Computed values

At the r²SCAN level, Zr4InC2Sb [P-6m2, hexagonal] shows a volume of 18.2 Å³/atom. According to LDA, CuSnZn2O4 (copper tin zinc oxide) [Imm2, orthorhombic] (at 4 GPa) has a volume of 12.3 Å³/atom. According to r2SCAN+D4, SbAsSe3 [Pnma, orthorhombic] has a volume of 26.8 Å³/atom. According to HSE06, TlZnInCl6 (thallium zinc indium chloride) [P312, trigonal] has a volume of 29.6 Å³/atom. At the LDA level, V5Ni [Cmmm] (at 6 GPa) shows a volume of 11.9 Å³/atom. According to r²SCAN, Sc3RhInGa2Ge2 [Amm2] has a volume of 18.1 Å³/atom. According to PBEsol, Ga4Al3N3As4 [Imm2, orthorhombic] (+2% biaxial strain in the (010) plane) has a volume of 17.4 Å³/atom. At the r²SCAN level, La3Pd2Pt2Ge4 (lanthanum palladium platinum germanide) [Immm, orthorhombic] shows a volume of 21.4 Å³/atom. According to WC, Y5NiSe4 [I4/m] has a volume of 22.8 Å³/atom. According to WC, SiTe2 (silicon ditelluride) [I4/mcm, tetragonal] (at 1.5 GPa) has a volume of 24.3 Å³/atom. At the r2SCAN+rVV10 level, LiInGeSe4 [I-4, tetragonal] shows a volume of 26.8 Å³/atom. At the r²SCAN level, Sr2TiSnO6 (strontium titanium tin oxide) [C2/m, monoclinic] shows a volume of 12.6 Å³/atom. At the r²SCAN level, DySe [Fm-3m] shows a volume of 23.5 Å³/atom. According to r²SCAN, BaSr2Mg2 intermetallic [P4/mbm, tetragonal] has a volume of 41.2 Å³/atom. According to r²SCAN, CoMn2N2 (cobalt manganese nitride) [I4/mmm, tetragonal] has a volume of 10.0 Å³/atom. At the LDA level, SnPbGe3Si3 [Pm] shows a volume of 24.7 Å³/atom. According to PBEsol, Co (cobalt) [P4132, cubic] (-3% biaxial strain in the (110) plane) has a volume of 10.3 Å³/atom. In the lab, unstrained Co (Fm-3m) shows a volume of 11.13 Å³/atom (291 K, diffraction). At the r2SCAN+rVV10 level, Sc2NBr2 [P-3m1, trigonal] shows a volume of 18.9 Å³/atom. At the WC level, La3Ga2 intermetallic [I4/mmm, tetragonal] (-3% biaxial strain in the (001) plane) shows a volume of 27.4 Å³/atom. At the r²SCAN level, ScNiCoGe (scandium nickel cobalt germanide) [F-43m, cubic] (at 15 GPa) shows a volume of 12.1 Å³/atom. At the r²SCAN level, In5Sb (indium antimonide) [P-62m, hexagonal] shows a volume of 26.9 Å³/atom. According to MEAM (force field), Pt2Al intermetallic [Pnma, orthorhombic] (+1.5% biaxial strain in the (100) plane) has a volume of 14.7 Å³/atom. At the r²SCAN level, InGa3Al4As8 (indium gallium aluminum arsenide) [R3m, rhombohedral] shows a volume of 23.5 Å³/atom. At the r2SCAN+U level, Tl2SnVF6 [Pmmn] shows a volume of 18.2 Å³/atom.